Formula	Symmetry	System	measured	Theory	Remark	Result
Br6GeSr	Fm-3m	-	-	SOGGA	-	ΔEf -1.02 eV atom⁻¹
amorphous aluminum yttrium lanthanum oxide (Y/(Al+Y+La) = 0.31, La/(Al+Y+La) = 0.07)	-	-	-	r2SCAN+rVV10	a learned potential made the glass	glass-limit thermal conductivity at 300 K from Cahill's formula 1.1 W m-1 K-1; high-temperature limit of the Cahill-Pohl minimum thermal conductivity 1.4 W m-1 K-1; P-wave velocity VP 6.34 km/s; transverse speed of sound 3.39 km/s
zinc-blende GeSi	F-43m	Sr on Ge's site	-	r2SCAN with HSE06 band edges	further charges may be stable	mean phonon energy of the q → q + 1 hole-capture transition with q = -1 25 meV
CaCuO2	Cmmm	-	CaCuO2 (P4/mmm): band gap 1.5 eV	r2SCAN meta-GGA	-	theoretical band gap 0.00 eV
Ba3S6ScY	R-3c	n-type carriers	-	HSE06 + SOC	-	max. power factor/τ (T = 300 K) 23 ×10¹⁰ W/(m K² s); max. power factor/τ (T = 600 K) 33 ×10¹⁰ W/(m K² s); max. power factor/τ (T = 900 K) 35 ×10¹⁰ W/(m K² s)
Zr3Zn4Si2	P-62m	-	-	PET-OMAD-S (machine-learned potential)	-	cell volume per atom 16.1 Å^3/atom
Ba2F6O2	P-1	-	-	r2SCAN meta-GGA	without LO-TO splitting	top zone-centre optical mode 1730 cm^-1
InSn2Bi	I-42d	-	-	r2SCAN+rVV10	-	shear modulus of elasticity 16.2 GPa; E-modulus 42.7 GPa; Poisson's ratio 0.32; crystallographic density Dx 6.32 g cm⁻³; incompressibility K 39.4 GPa; AU 0.56
rocksalt gallium nitride	Fm-3m	-	GaN (F-43m): highest zone-centre phonon 552 cm⁻¹	DFT-LDA	without LO-TO splitting	top zone-centre optical mode 243 cm^-1
junction between Ga0.5625In0.4375As and In0.875Al0.125As0.6875P0.3125 on InP(110)	-	-	-	HSE06 + SOC	-	conduction band step from the first layer to the second layer 0.211 eV; valence band step from the second layer to the first layer 0.099 eV; theoretical energy gap of the first layer 0.601 eV; theoretical energy gap of the second layer 0.912 eV
S3SbY	P2_1/m	-	-	r2SCAN+D4	-	Γ_4ph/Γ_total of heat-carrying phonons at 300 K (r2SCAN, BTE) 4.0 %; phonon mean free path at which the normalized cumulative κL reaches 0.5 (BTE with r2SCAN, T = 300 K) 17.1 nm; isotropic average of the lattice thermal conductivity tensor at 300 K without isotopic disorder (phonon Boltzmann equation, r2SCAN meta-GGA) 2.73 W m-1 K-1; largest principal value of the lattice thermal conductivity tensor at 300 K from r²SCAN with van der Waals interactions 5.1 W m-1 K-1
AuCd2	Immm	-	-	GGA-PBEsol	-	cell volume per atom 19.1 Å^3/atom
SnO2	P42/mnm	Be migration by the interstitial mechanism, rutile, charge +2	-	r2SCAN meta-GGA	-	E_mig along [0 0 1] 0.77 eV; activation barrier for 3D migration (upper bound) 2.39 eV
Ag3Mg2Pd3	Pmmm	-	-	r2SCAN meta-GGA	-	average atomic basin volume of magnesium from Bader analysis 5.7 Å^3; average atomic basin volume of palladium from Bader analysis 20.3 Å^3; average atomic basin volume of silver from Bader analysis 18.8 Å^3
CuFeGa2Ir4	P4/mmm	-	-	r2SCAN + SOC	-	orbital contribution to the Cu magnetic moment with spins oriented along the c axis -0.010 Bohr magnetons; orbital contribution to the Cu magnetic moment with spins oriented along the a axis -0.011 Bohr magnetons
cubic Rh(110)/orthorhombic InBr(110) interface	-	-	-	r2SCAN+rVV10	this method failed a lab check: work of separation	separation work 1.91 J/m²
AsCa2Pt2	Immm	-	-	r2SCAN meta-GGA	-	ΔEf -1.07 eV atom⁻¹
NTa2Zr	P4/nmm	-	-	r2SCAN meta-GGA	-	DOS at EF 0.62 per eV per atom
Ba2GaGeN	P2_1/m	oxygen-on-nitrogen substitution	-	HSE06 hybrid DFT	-	charge-state transition level (1+/0) referenced to the VBM 0.38 eV; charge-state transition level (1+/0) under the CBM 0.00 eV
IrZn4	Im-3m	-	-	r2SCAN meta-GGA	-	DOS at EF 0.48 per eV per atom
Ba2LaO6Zr	C2/m	-	-	r2SCAN meta-GGA	-	elastic modulus c44 39.1 GPa; elastic modulus c55 48.6 GPa; elastic modulus c66 31.9 GPa; elastic modulus c15 -7.5 GPa; elastic modulus c25 -7.2 GPa; elastic modulus c35 -15.2 GPa
CsNpVO6	Imma	-	-	r2SCAN meta-GGA	-	formation energy relative to the convex hull 71 meV atom⁻¹; energy of cohesion 5.64 eV atom⁻¹; crystallographic density Dx 6.05 g cm⁻³; heat of formation with spin-orbit effects included -2.704 eV atom⁻¹
Cu6GaZn	P-6m2	-	-	PET-MAD-S 1.6 (machine-learned potential)	-	incompressibility 130 GPa
Bi2MgRb2Yb	P-4m2	-	-	r2SCAN+rVV10	-	average Rb Bader charge 0.71 e; average Yb Bader charge 1.26 e; average Mg Bader charge 1.39 e; average Bi Bader charge -2.04 e
CInNbTa (11-20)	P-6m2	4.7 Å thick layer	-	HSE06 hybrid DFT	-	WF 3.77 eV
Gd3FeO6	Cmc21	-	-	r2SCAN+U	-	saturation magnetization 0.75 T
CuCrHfS4	P2/m	-	-	r2SCAN meta-GGA	-	SOC-corrected cohesive energy 4.76 eV atom⁻¹
barium pernitride	C2/c	-	formation enthalpy -41 kcal/mol (298 K)	GAM	-	ΔEf -0.38 eV atom⁻¹
Ga3Mo on amorphous HfSiO4	-	-	-	r2SCAN with HSE06 band edges	a learned potential made the glass; doubtful	φBp 4.647 eV
wadsleyite (magnesium orthosilicate)	-	-	Mg2SiO4 (forsterite, Pnma): thermal conductivity 5.12 W/(m K), thermal conductivity 5.12 W/(m K) (average over directions)	r2SCAN meta-GGA	-	a-axis lattice thermal conductivity at 300 K (r2SCAN, phonon BTE) 24.45 W m-1 K-1; lattice thermal cond. κ_latt ∥ b (T = 300 K, r2SCAN, Boltzmann eq.) 18.58 W m-1 K-1; lattice thermal conductivity along the c axis at 300 K (BTE, r2SCAN) 17.80 W m-1 K-1; phonon mean free path at which the normalized cumulative κL reaches 0.5 (BTE with r2SCAN, T = 300 K) 67.6 nm; isotropic average of the lattice thermal conductivity tensor at 300 K without isotopic disorder (phonon Boltzmann equation, r2SCAN meta-GGA) 20.68 W m-1 K-1; Γ_4ph/Γ_total of heat-carrying phonons at 300 K (r2SCAN, BTE) 3.0 %
AlIrTh	P-62m	-	-	r2SCAN meta-GGA	-	ΔEf -1.02 eV atom⁻¹
Ca3Cr2O12Si3 garnet	-	-	shear modulus 92 GPa (uvarovite garnet), C11 304 GPa (uvarovite, garnet, single crystal, 298 K), C12 91 GPa (uvarovite, garnet, single crystal, 298 K)	GGA-PBE	-	polycrystalline shear modulus G 84.8 GPa; isotropic Young's modulus 213 GPa; Poisson's ratio of a randomly oriented polycrystal 0.253; stiffness matrix element C11 274 GPa; stiffness matrix element C12 77.7 GPa; stiffness matrix element C13 77.7 GPa